Calculated properties

When BiPtSe in P3m1 is calculated with r2SCAN, the E_above_hull is 57 meV/atom, the cohesive energy is 3.83 eV per atom, the DOS at EF is 0.49 per eV per atom, the unrenormalised electronic heat capacity coefficient is 3.48 mJ/(mol K²), the ρ is 11.35 g/cm^3 and the DFT+SOC formation energy is -0.289 eV per atom. We ran PBEsol+DMFT on TaCrN in P31m and found that its electronic specific heat coefficient is 6.519 mJ/(mol K²). We ran r2SCAN on Ti4ON3 in Pm-3m and found that its E_above_hull is 59 meV/atom, its cohesive energy is 6.59 eV per atom, its DOS at EF is 0.47 per eV per atom, its unrenormalised electronic heat capacity coefficient is 8.88 mJ/(mol K²) and its ρ is 5.44 g/cm^3. We ran r2SCAN on AgZnF4 in P2_1/c and found that its CV at 50 K is 32.4 J/(mol K), its CV at 100 K is 74.4 J/(mol K), its CV at 200 K is 116.4 J/(mol K), its CV at 298 K is 132.0 J/(mol K), its CV at 600 K is 144.6 J/(mol K) and its CV at 1000 K is 147.6 J/(mol K). We ran PBEsol+DMFT on the (0 1 0) facet of ScNiGa2 in Cmcm (film thickness 4.7 Å) and found that its electronic specific heat coefficient is 8.908 mJ/(mol K²). When HfRhPdZn in I-4m2 is calculated with r2SCAN, the E_above_hull is 12 meV/atom, the cohesive energy is 5.13 eV per atom, the DOS at EF is 0.29 per eV per atom, the unrenormalised electronic heat capacity coefficient is 2.72 mJ/(mol K²), the ρ is 12.17 g/cm^3 and the DFT+SOC formation energy is -0.789 eV per atom. We ran r2SCAN on Ca2LaIn9 in P4/mmm and found that its E_above_hull is 32 meV/atom, its cohesive energy is 2.94 eV per atom, its DOS at EF is 0.46 per eV per atom, its unrenormalised electronic heat capacity coefficient is 13.1 mJ/(mol K²) and its ρ is 6.63 g/cm^3. We ran r2SCAN on shortite Na2Ca2(CO3)3 and found that its CV at 50 K is 43 J/(mol K), its CV at 100 K is 133 J/(mol K), its CV at 200 K is 219 J/(mol K), its CV at 298 K is 262 J/(mol K), its CV at 600 K is 334 J/(mol K) and its CV at 1000 K is 370 J/(mol K). When Y2PdAg in Fm-3m is calculated with PBEsol+DMFT, the electronic specific heat coefficient is 7.680 mJ/(mol K²). When stannite Cu2CdSnSe4 in I-42m is calculated with r2SCAN, harmonic, at constant volume, the Cv (r2SCAN, harmonic, T = 298 K) is 191.2 J/(mol K). When Pd2ZnIn in P4/mmm is calculated with r2SCAN, the E_above_hull is 30 meV/atom, the cohesive energy is 3.57 eV per atom, the DOS at EF is 0.38 per eV per atom, the unrenormalised electronic heat capacity coefficient is 3.60 mJ/(mol K²) and the ρ is 10.41 g/cm^3. We ran PET-MAD, harmonic, on a structure that the potential relaxed and DFT didn't on Zn2Sc2O5 in Pc and found that its edge ratio ν_high/ν_low of the lowest-lying vibrational band gap predicted by an ML potential (1 for a gapless spectrum) is 1, its MLIP zero-point energy E_ZPE is 64.1 meV/atom and its MLIP vibrational entropy S_vib at 298 K is 170.1 J/(mol K). When RhPtSi in F-43m is calculated with r2SCAN, the lowest optical phonon frequency at Γ (imaginary shown as negative) is 213.4 cm⁻¹, the mean linear thermal expansivity at 300 K is 6.987 ppm/K, the overall Grueneisen parameter (T = 300 K) is 1.929, the isobaric heat capacity at 300 K is 68.61 J/(mol K) and the entropy at 298.15 K is 84.78 J/(mol K). We ran PET-MAD, harmonic, at constant volume, on a structure that the potential relaxed and DFT didn't on BiMg2Se3F in P2_1/c and found that its MLIP harmonic CV(298 K) is 163.8 J/(mol K). When Hf4Bi2AsP in P-3m1 is calculated with r2SCAN, the E_above_hull is 2 meV/atom, the cohesive energy is 5.35 eV per atom, the DOS at EF is 0.25 per eV per atom, the unrenormalised electronic heat capacity coefficient is 4.72 mJ/(mol K²), the ρ is 11.77 g/cm^3 and the DFT+SOC formation energy is -0.810 eV per atom. When Ca2YZn3 in P4/mmm is calculated with r2SCAN, the E_above_hull is 26 meV/atom, the cohesive energy is 2.40 eV per atom, the DOS at EF is 0.59 per eV per atom, the unrenormalised electronic heat capacity coefficient is 8.34 mJ/(mol K²) and the ρ is 4.26 g/cm^3. We ran r2SCAN on ThAm2O6 in P-3m1 and found that its E_above_hull is 27 meV/atom, its cohesive energy is 6.49 eV per atom, its DOS at EF is 0.57 per eV per atom, its unrenormalised electronic heat capacity coefficient is 12.06 mJ/(mol K²), its ρ is 11.06 g/cm^3 and its DFT+SOC formation energy is -3.512 eV per atom. When ScTi2Ga2 in P4/mbm is calculated with r2SCAN, the E_above_hull is 94 meV/atom, the cohesive energy is 4.28 eV per atom, the DOS at EF is 0.95 per eV per atom, the unrenormalised electronic heat capacity coefficient is 11.25 mJ/(mol K²) and the ρ is 5.24 g/cm^3. We ran r2SCAN on LaAuIn in P-62m and found that its CV at 50 K is 43.8 J/(mol K), its CV at 100 K is 64.2 J/(mol K), its CV at 200 K is 72.0 J/(mol K), its CV at 298 K is 73.5 J/(mol K), its CV at 600 K is 74.4 J/(mol K) and its CV at 1000 K is 74.7 J/(mol K). When TaRuRhPt in Pmmm is calculated with r2SCAN, the E_above_hull is 0.0 meV/atom, the cohesive energy is 6.96 eV per atom, the DOS at EF is 0.44 per eV per atom, the unrenormalised electronic heat capacity coefficient is 4.12 mJ/(mol K²), the ρ is 16.34 g/cm^3 and the DFT+SOC formation energy is -0.620 eV per atom. We ran r2SCAN on La2NiGa7 in P-4m2 and found that its E_above_hull is 63 meV/atom, its cohesive energy is 3.83 eV per atom, its DOS at EF is 0.36 per eV per atom, its unrenormalised electronic heat capacity coefficient is 8.4 mJ/(mol K²) and its ρ is 7.07 g/cm^3. When YZr2N3 in P-3m1 is calculated with r2SCAN, harmonic, at constant volume, the Cv (r2SCAN, harmonic, T = 298 K) is 120.0 J/(mol K). When amorphous Al86La8Y6 oxynitride with 30% N is calculated with r2SCAN+rVV10 (remark: a learned potential made the glass), the vibrational entropy at 300 K is 1.73 k_B per atom and the energy of zero-point motion is 86.9 meV/atom. We ran PET-OMAD-S (machine-learned potential) on Sr2TiAlO6 in Fm-3m and found that its lowest optical phonon frequency at Γ (imaginary shown as negative) is 104.9 cm⁻¹, its mean linear thermal expansivity at 300 K is 10.20 ppm/K, its overall Grueneisen parameter (T = 300 K) is 1.722, its isobaric heat capacity at 300 K is 204.3 J/(mol K) and its entropy at 298.15 K is 207.7 J/(mol K). When Ta2NbB4 in Immm is calculated with PBEsol+DMFT, the electronic specific heat coefficient is 4.480 mJ/(mol K²). When Ti2CoAl5 in P4/mmm (at a pressure of 1.5 GPa) is calculated with PBEsol+DMFT, the electronic specific heat coefficient is 20.240 mJ/(mol K²). We ran r2SCAN on Nb2Pd9Te in P4/mmm and found that its E_above_hull is 50 meV/atom, its cohesive energy is 4.69 eV per atom, its DOS at EF is 0.33 per eV per atom, its unrenormalised electronic heat capacity coefficient is 9.2 mJ/(mol K²), its ρ is 11.02 g/cm^3 and its DFT+SOC formation energy is -0.346 eV per atom. When RuGa2 in I4/mmm is calculated with PET-OMAD-S (machine-learned potential), the lowest optical phonon frequency at Γ (imaginary shown as negative) is 169.8 cm⁻¹, the mean linear thermal expansivity at 300 K is 11.71 ppm/K, the in-plane (⊥ c) coefficient of linear thermal expansion at 300 K is 6.345 ppm/K, the linear thermal expansion coefficient parallel to the c axis at 300 K is 22.44 ppm/K, the overall Grueneisen parameter (T = 300 K) is 2.075 and the isobaric heat capacity at 300 K is 72.09 J/(mol K). In the lab, RuGa2 (Fddd) shows a heat capacity of 72.15 J/(mol K) (polycrystal, 300 K, laser flash). We ran r2SCAN+rVV10 on LiHgBi in F-43m and found that its E_above_hull is 26 meV/atom, its cohesive energy is 1.89 eV per atom, its DOS at EF is 0.12 per eV per atom, its unrenormalised electronic heat capacity coefficient is 0.84 mJ/(mol K²), its ρ is 8.89 g/cm^3 and its DFT+SOC formation energy is -0.292 eV per atom. When SnSi4C5 in I-4m2 is calculated with PET-OMAD-S (machine-learned potential), the lowest optical phonon frequency at Γ (imaginary shown as negative) is 134.6 cm⁻¹, the mean linear thermal expansivity at 300 K is 2.846 ppm/K, the overall Grueneisen parameter (T = 300 K) is 0.767, the isobaric heat capacity at 300 K is 149.0 J/(mol K) and the entropy at 298.15 K is 116.0 J/(mol K). We ran r2SCAN on Ca4RhAg3 in R-3m and found that its E_above_hull is 31 meV/atom, its cohesive energy is 3.10 eV per atom, its DOS at EF is 0.42 per eV per atom, its unrenormalised electronic heat capacity coefficient is 7.92 mJ/(mol K²) and its ρ is 5.17 g/cm^3. We ran PBEsol+DMFT on TiCoPtZn in F-43m (lattice fixed to that of TiCoNiZn) and found that its electronic specific heat coefficient is 15.288 mJ/(mol K²).